Simulation summary

| Crystal | Symmetry | Case | lab value | Theory | Remark | Result |
|---|---|---|---|---|---|---|
| β-tin | I4₁/amd, tetragonal | - | - | r²SCAN | - | states at the Fermi level 0.44 per eV per atom |
| Sr₆TiO₈ | Fm-3m, cubic | - | - | r²SCAN | - | bulk over shear modulus 1.60; longitudinal sound speed 6.22 km/s; transverse sound speed 3.64 km/s; mean sound speed 4.03 km/s; Debye temperature 469 K; minimum lattice thermal conductivity 1.1 W/(m K) |
| LaRuRh₂Ga₄ | R-3m, rhombohedral | - | - | r²SCAN | - | nearest neighbours (Ru–Ga) 2.52 Å; nearest neighbours (Rh–Ga) 2.54 Å; nearest neighbours (La–Ga) 3.14 Å |
| non-crystalline Te–O (33.3 at.% Te and 66.7 at.% O) | - | Cu in an interstitial position, site-averaged | - | r²SCAN | the same calculation in HSE06 failed its lab check; a learned potential made the glass | transition level above valence band (+3/+2) 0.49 eV; transition level above valence band (+2/+1) 1.08 eV; transition level above valence band (+1/0) 2.29 eV; transition level above valence band (0/-1) 1.56 eV; transition level above valence band (+3/+1) 0.78 eV; transition level above valence band (+1/-1) 1.92 eV |
| FrK₂PdF₅ | P4/mbm, tetragonal | - | - | r²SCAN | - | energy above hull 0.0 meV/atom; density 4.91 g/cm³; formation energy with spin-orbit coupling -2.501 eV/atom |
| CaMg₉Zn₂ | I4₁/amd, tetragonal | - | - | r²SCAN | - | states at the Fermi level per eV per atom of its element (Ca 3d) 0.58; states at the Fermi level per eV per atom of its element (Zn 3d) 0.003 |
| NH₄WCl₆ | C2/c, monoclinic | - | - | r2SCAN+U+rVV10 | - | electron density of states mass 9.9 m_e; effective density of conduction states at 300 K 7.8e+20 per cm³; distance to the next conduction band of its spin 0.02 eV; hole mass 7.5 m_e; hole density of states mass 7.8 m_e; effective density of valence states at 300 K 5.4e+20 per cm³ |
| YCr2As3 | P63/mcm | - | - | r2SCAN+rVV10 | - | largest atomic moment 3.10 μB; magnetisation 0.61 T; size of the spin polarisation at Fermi level 58 %; lead of parallel spins over the best other order 23 meV per magnetic atom |
| GaAl₂As₃ | Cc, monoclinic | pH: 7 | - | a Pourbaix diagram (r2SCAN+rVV10, with tabulated energies of ions and oxides) | - | driving force to decompose in water at pH 7 and 0 V 1.30 eV per atom; share of its atoms other than O and H that dissolve or leave as gas at pH 7 and 0 V 0.00 % |
| SrYAgSe₃ | P2₁/m, monoclinic | - | - | r2SCAN+rVV10 | - | field gradient Vzz (Ag) 3.14 ×10²¹ V/m²; field gradient's asymmetry (Ag) 0.06; field gradient Vzz (Sr) -1.81 ×10²¹ V/m²; field gradient's asymmetry (Sr) 0.75; quadrupole coupling size (Sr) 13.3 MHz; highest NQR line (Sr) 2.12 MHz |
| ScTi₂O₅ | C2/c, monoclinic | - | - | PBEsol | - | shear modulus 84 GPa; Young's modulus 219 GPa |
| ScNbSe4 | C2/m | - | - | r²SCAN | - | density 4.458 g/cm³; mean distance to the nearest neighbour 2.484 Å; lattice constant a 15.96 Å; lattice constant b 5.224 Å; lattice constant c 8.519 Å; β of the conventional cell 107.9 ° |
| La5Cu2Zn5 | C2/m | - | - | r²SCAN | - | plasma frequency 2.66 eV; rms Fermi velocity 2.68 ×10⁵ m/s; resistivity times mean free path 20.1 ×10⁻¹⁶ Ω m²; lowest plasma frequency 2.25 eV; highest plasma frequency 3.23 eV; resistivity times mean free path along best axis 14.3 ×10⁻¹⁶ Ω m² |
| Mn3Co4Ga | I4/mmm | - | - | r²SCAN | - | elastic constant (C11) 378 GPa; elastic constant (C12) 74.1 GPa; elastic constant (C13) 148 GPa; elastic constant (C33) 285 GPa; elastic constant (C44) 158 GPa; elastic constant (C66) 76.2 GPa |
| chalcopyrite copper gallium telluride | I-42d, tetragonal | - | formation enthalpy = -168.2 kJ/mol, or -0.4358 eV/atom | r²SCAN | - | formation energy -0.35 eV per atom |
| P-6m2 InSe(0001) on F-43m BN(110) | - | - | - | r2SCAN+rVV10 | - | work of separation 0.340 J/m²; shortest distance across 3.17 Å; interface dipole -0.154 eV |